Compound & Symmetry & Theory & Result & experiment \\
\hline
MgPd$_{5}$Au$_{2}$ & Pbam, no. 55 & DFT (r2SCAN) & E above hull 0.0 meV/atom; cohesive energy (E$_{coh}$) 3.95 eV atom⁻¹; N(E$_{F}$) 0.64 per eV per atom; bare Sommerfeld coefficient 12.08 mJ/(mol K²); calculated density 12.61 g/cm3; ΔE$_{f}$ with SOC -0.325 eV atom⁻¹ & - \\
Rb$_{2}$Hg$_{2}$SnI$_{4}$ & I4/mmm, no. 139 & r²SCAN+rVV10 & E above hull 40 meV/atom; cohesive energy (E$_{coh}$) 2.29 eV atom⁻¹; N(E$_{F}$) 0.05 per eV per atom; bare Sommerfeld coefficient 1.08 mJ/(mol K²); calculated density 5.70 g/cm3; ΔE$_{f}$ with SOC -0.892 eV atom⁻¹ & - \\
MnPd4Al & Cmmm & DFT (r2SCAN) & E above hull 32 meV/atom; cohesive energy (E$_{coh}$) 4.48 eV atom⁻¹; N(E$_{F}$) 0.28 per eV per atom; bare Sommerfeld coefficient 4.02 mJ/(mol K²); calculated density 9.62 g/cm3 & - \\
NbCrNi & Amm2, no. 38 & DFT (r2SCAN) & E above hull 120 meV/atom; cohesive energy (E$_{coh}$) 4.88 eV atom⁻¹; N(E$_{F}$) 0.96 per eV per atom; bare Sommerfeld coefficient 6.75 mJ/(mol K²); calculated density 8.28 g/cm3 & - \\
marcasite CrSb$_{2}$ & - & DFT (r2SCAN) & E above hull 16 meV/atom; cohesive energy (E$_{coh}$) 2.94 eV atom⁻¹; N(E$_{F}$) 0.24 per eV per atom; bare Sommerfeld coefficient 1.71 mJ/(mol K²); calculated density 6.98 g/cm3; ΔE$_{f}$ with SOC -0.081 eV atom⁻¹ & Sommerfeld coefficient 0 mJ/(mol K²) (roughly, within experimental error, below 7 K, from the heat capacity, on a single crystal), density 7.24 g/cm³ (loellingite) \\
HfNbNiP & P2$_{1}$/m, no. 11 & DFT (r2SCAN) & E above hull 22 meV/atom; cohesive energy (E$_{coh}$) 6.13 eV atom⁻¹; N(E$_{F}$) 0.67 per eV per atom; bare Sommerfeld coefficient 6.32 mJ/(mol K²); calculated density 9.83 g/cm3; ΔE$_{f}$ with SOC -0.922 eV atom⁻¹ & - \\
LaPtAuIn & F-43m, no. 216 & DFT (r2SCAN) & E above hull 127 meV/atom; cohesive energy (E$_{coh}$) 4.66 eV atom⁻¹; N(E$_{F}$) 0.60 per eV per atom; bare Sommerfeld coefficient 5.68 mJ/(mol K²); calculated density 11.98 g/cm3; ΔE$_{f}$ with SOC -0.772 eV atom⁻¹ & - \\
SrZn$_{2}$GaAl & Imm2, no. 44 & DFT (r2SCAN) & E above hull 9 meV/atom; cohesive energy (E$_{coh}$) 2.61 eV atom⁻¹; N(E$_{F}$) 0.31 per eV per atom; bare Sommerfeld coefficient 3.60 mJ/(mol K²); calculated density 5.17 g/cm3 & - \\
TiCoAl$_{2}$ & Cmcm, no. 63 & DFT (r2SCAN) & E above hull 103 meV/atom; cohesive energy (E$_{coh}$) 4.57 eV atom⁻¹; N(E$_{F}$) 0.53 per eV per atom; bare Sommerfeld coefficient 5.00 mJ/(mol K²); calculated density 4.68 g/cm3 & - \\
Zn$_{2}$Sn & Cmcm, no. 63 & DFT (r2SCAN) & E above hull 124 meV/atom; cohesive energy (E$_{coh}$) 1.94 eV atom⁻¹; N(E$_{F}$) 0.31 per eV per atom; bare Sommerfeld coefficient 2.16 mJ/(mol K²); calculated density 7.39 g/cm3; ΔE$_{f}$ with SOC 0.126 eV atom⁻¹ & - \\
La$_{3}$RuAu & Pnma, no. 62 & DFT (r2SCAN) & E above hull 0.0 meV/atom; cohesive energy (E$_{coh}$) 4.87 eV atom⁻¹; N(E$_{F}$) 0.68 per eV per atom; bare Sommerfeld coefficient 8.00 mJ/(mol K²); calculated density 8.19 g/cm3; ΔE$_{f}$ with SOC -0.570 eV atom⁻¹ & - \\
LiTl3Sb2S6 & C2/m & DFT (r2SCAN) & E above hull 70 meV/atom; cohesive energy (E$_{coh}$) 3.02 eV atom⁻¹; N(E$_{F}$) 0.43 per eV per atom; bare Sommerfeld coefficient 12.2 mJ/(mol K²); calculated density 6.13 g/cm3; ΔE$_{f}$ with SOC -0.430 eV atom⁻¹ & - \\
Ni2CuGa2 & P4/mbm & DFT (r2SCAN) & E above hull 100 meV/atom; cohesive energy (E$_{coh}$) 4.00 eV atom⁻¹; N(E$_{F}$) 0.42 per eV per atom; bare Sommerfeld coefficient 4.90 mJ/(mol K²); calculated density 8.57 g/cm3 & - \\
Fe$_{5}$Ni$_{6}$Ir & Immm, no. 71 & DFT (r2SCAN) & E above hull 32 meV/atom; cohesive energy (E$_{coh}$) 4.97 eV atom⁻¹; N(E$_{F}$) 0.59 per eV per atom; bare Sommerfeld coefficient 16.7 mJ/(mol K²); calculated density 9.94 g/cm3; ΔE$_{f}$ with SOC -0.109 eV atom⁻¹ & - \\
Ti$_{4}$Ru$_{5}$Sn & P4/mmm, no. 123 & DFT (r2SCAN) & E above hull 56 meV/atom; cohesive energy (E$_{coh}$) 6.05 eV atom⁻¹; N(E$_{F}$) 0.15 per eV per atom; bare Sommerfeld coefficient 3.5 mJ/(mol K²); calculated density 9.15 g/cm3; ΔE$_{f}$ with SOC -0.704 eV atom⁻¹ & - \\
FeCo2Ga4 & I4/mmm & DFT (r2SCAN) & E above hull 78 meV/atom; cohesive energy (E$_{coh}$) 3.76 eV atom⁻¹; N(E$_{F}$) 0.30 per eV per atom; bare Sommerfeld coefficient 4.90 mJ/(mol K²); calculated density 8.09 g/cm3 & - \\